Computed values

When Rh$_{3}$InGa$_{2}$ [P4/mmm, no. 123] is calculated with DFT (r2SCAN), the intraband plasma frequency is 5.18 eV, the rms band velocity at the Fermi level is 7.42 ×10⁵ m/s, the figure of merit ρ$_{0λ}$ is 15.0 ×10⁻¹⁶ Ω m², the plasma frequency along the direction where it is lowest is 5.00 eV, the maximum plasma frequency is 5.53 eV and the ρ × λ (best axis) is 11.8 ×10⁻¹⁶ Ω m².

We ran DFT (LDA) on the (100) surface of NiAl2 [C2/m] (19.2 Å film) and found that its work function is 4.60 eV.

We ran DFT (r2SCAN) on the (100) CoNi$_{8}$ surface [I4/mmm, no. 139] (top layer half a plane of CoNi$_{2}$, then 3 Ni) and found that its displacement of surface cobalt atoms away from the middle of the slab is -0.14 Å and its displacement of surface nickel atoms away from the middle of the slab is -0.15 Å.

We ran r²SCAN+rVV10 on amorphous Ta73La27 oxide (remark: a learned potential made the glass) and found that its κ$_{min}$ (Cahill-Pohl, 300 K) is 0.71 W/m-K, its Cahill-Pohl minimum thermal conductivity at high temperature is 0.75 W/m-K, its longitudinal sound speed c$_{L}$ is 3.89 km s⁻¹ and its transverse elastic wave velocity is 2.09 km s⁻¹.

When CrTa$_{2}$F$_{12}$ [P$\bar{1}$, no. 2] is calculated with r²SCAN+U+rVV10, the exfoliation energy per unit area is 17.3 meV/Å^2, the per-atom exfoliation energy is 28 meV atom⁻¹ and the depth of the monolayer valence band maximum below the vacuum level is 6.11 eV.

When VCoSb [F-43m] (at 2.5 GPa) is calculated with DFT (r2SCAN) (remark: doubtful), the cell parameter a is 5.775 Å, the calculated density is 7.987 g/cm3, the average nearest-neighbour interatomic distance is 2.501 Å and the mean distance between the cobalt site and the 8 closest atoms is 2.501 Å. Measurements on VCoSb (F-43m) at ambient pressure find a = 5.803 Å.

When N vacancy in Ba3NF3 [P21/m] is calculated with r²SCAN with HSE06 band edges (remark: further charges may be stable), the (3+/2+) defect level above the top of the valence band is 0.04 eV, the (3+/2+) defect level below the bottom of the conduction band is 2.23 eV, the (2+/+) defect level above the top of the valence band is 1.49 eV and the (2+/+) defect level below the bottom of the conduction band is 0.78 eV.

We ran r²SCAN+rVV10 on amorphous Sn65In26Al9 oxide (remark: a learned potential made the glass) and found that its mass density (ρ) is 6.40 g/cm3.

When BaMg$_{9}$Zn$_{3}$ [C2/m, no. 12] is calculated with DFT (r2SCAN), the average volume per atom is 22.3 Å³ per atom.

When orthorhombic La$_{2}$TiO$_{5}$ (010) covered by tetragonal BaTe$_{3}$ (001) is calculated with r²SCAN+rVV10, the work of separation (WoS) is 0.28 J/m^2, the minimum distance across the interface d$_{min}$ is 3.18 Å and the dipole-induced potential shift at the interface is 0.51 eV.

We ran hybrid DFT (HSE06) on calcium orthosilicate (Ca$_{2}$SiO$_{4}$) [Fd$\bar{3}$m, no. 227] and found that its magnetic moment is 0.00 μ_B/atom.

We ran DFT (PBEsol) on La$_{4}$N$_{2}$S$_{3}$ [C2/c, no. 15] (-3% uniaxial strain along [010]) and found that its lowest zone-centre optic mode frequency (negative when imaginary) is 71.53 cm-1, its one-third of the trace of the high-frequency dielectric tensor is 7.275 and its n$_{avg}$ (long-wavelength limit, mean over directions) is 2.697.

When a Ni-on-Mn substitution in manganese monoboride (MnB) [Cmcm, no. 63] (1 in 12) is calculated with optB88-vdW, the electronic density of states near the Fermi level (within about 0.4 eV) is 0.624 states/eV per atom, the spin polarization around the Fermi energy is 14.46 %, the total spin magnetic moment of the cell is 19.08 Bohr magnetons and the maximum local spin moment is 1.875 Bohr magnetons.

We ran DFT (r2SCAN) on Mg6Au10Zn [P-31m] and found that its intraband plasma frequency is 6.08 eV, its rms band velocity at the Fermi level is 9.02 ×10⁵ m/s, its figure of merit ρ$_{0λ}$ is 13.1 ×10⁻¹⁶ Ω m², its plasma frequency along the direction where it is lowest is 5.99 eV, its maximum plasma frequency is 6.26 eV and its ρ × λ (best axis) is 11.9 ×10⁻¹⁶ Ω m².

We ran r²SCAN+rVV10 shifted to the HSE06 gap on C$_{15}$H$_{13}$ClN$_{2}$O$_{2}$ [P$\bar{1}$, no. 2] and found that its 589 nm refractive index along an indicatrix axis inclined at 31° to b is 1.71, its refractive index at 589 nm in a direction 15° from the a axis is 1.86 and its n (λ = 589 nm, E at 52° to c) is 2.20.

We ran DFT (r2SCAN) on Ce$_{2}$Ni$_{3}$BeSi$_{4}$ [P$\bar{4}$m2, no. 115] and found that its N(E$_{F}$) is 0.51 per eV per atom.

We ran r²SCAN+rVV10 on LiAsF6·3H2O [P63mc] and found that its highest lattice vibrational frequency is 3810 cm-1, its highest zone-center longitudinal optical phonon frequency is 3810 cm-1, its phonon band center is 821 cm-1, its Debye temperature θ$_{D}$ from the average phonon frequency is 1574 K, its largest gap in the phonon spectrum is 2043 cm-1 and its phonon zero-point energy E$_{ZP}$ is 152.6 meV atom⁻¹.

We ran HSEsol on KLiCu$_{2}$Si$_{4}$O$_{12}$ [C2/m, no. 12] and found that its magnetic moment is 0.00 μ_B/atom.

When CaLaCoFeO$_{6}$ [Pc, no. 7] is calculated with r²SCAN+U, the V$_{zz}$(Ca) is -1.94 ×10²¹ V/m², the asymmetry parameter of the electric field gradient at Ca is 0.48, the absolute value of the nuclear quadrupole coupling constant of calcium is 1.91 MHz, the highest ν$_{NQR}$(Ca) is 0.401 MHz, the V$_{zz}$(La) is -9.25 ×10²¹ V/m² and the asymmetry parameter of the electric field gradient at La is 0.54.

When tetragonal ZnSnAs$_{2}$ (100) covered by tetragonal Ba$_{2}$ZrO$_{4}$ (001) is calculated with r²SCAN+rVV10, the work of separation (WoS) is 0.924 J/m^2, the minimum distance across the interface d$_{min}$ is 1.99 Å and the dipole-induced potential shift at the interface is -2.34 eV.

When Sc$_{11}$Rh$_{4}$Al$_{9}$ [Cmmm, no. 65] is calculated with DFT (r2SCAN), the elongation of the equilibrium crystal shape is 1, the equilibrium crystal shape (ECS) flatness is 1.069, the percentage of total facet area from the dominant form in the equilibrium morphology is 19 %, the area-weighted mean surface energy from the Wulff construction is 1.52 J/m^2, the 5 nm particle formation energy is -0.486 eV atom⁻¹ and the Wadell sphericity of the Wulff polyhedron is 0.96.

When Mo12Al3Si [Pmmm] is calculated with DFT (r2SCAN), the bulk elastic modulus is 242 GPa.

We ran r²SCAN with HSE06 band edges on a F-on-O substitution in cristobalite-type boron arsenate (in the growth that favours it most) (remark: further charges may be stable) and found that its defect formation energy at mid-gap is 1.32 eV.

When hexagonal WSi2 [P6222] is calculated with DFT (PBEsol), the average volume per atom is 13.3 Å³ per atom. Experimentally, WSi2 (I4/mmm) has a volume of 13.48 Å³/atom (diffraction).